Computed values

hcp indium metal; PET-OMAD-S (machine-learned potential); mean atomic volume 25.7 Å³ per atom; vs expt.: In (I4/mmm): volume 26.02 Å³/atom (diffraction)
Ga2CuIr2CoTi2 (space group P-4m2); DFT-PBEsol; mean atomic volume 13.5 Å³ per atom
HfPdGa (space group P-62c); DFT-r2SCAN; mean atomic volume 17.0 Å³ per atom; vs expt.: volume 16.99 Å³/atom (293 K, diffraction)
BaZnGaAl2 (space group I4mm); DFT-r2SCAN; mean atomic volume 22.2 Å³ per atom
AlCuPt (space group Imma), pressurized to 10 GPa; DFT-r2SCAN; mean atomic volume 12.7 Å³ per atom
AgPd2Gd (space group P4/mmm); DFT-r2SCAN; mean atomic volume 18.2 Å³ per atom
Ca3PBr3 (space group Pm-3m), -1.5% uniaxial strain along [001]; DFT-PBEsol; mean atomic volume 27.6 Å³ per atom
Nb3SbTe3 (space group P6_3/m); r²SCAN+rVV10; mean atomic volume 25.6 Å³ per atom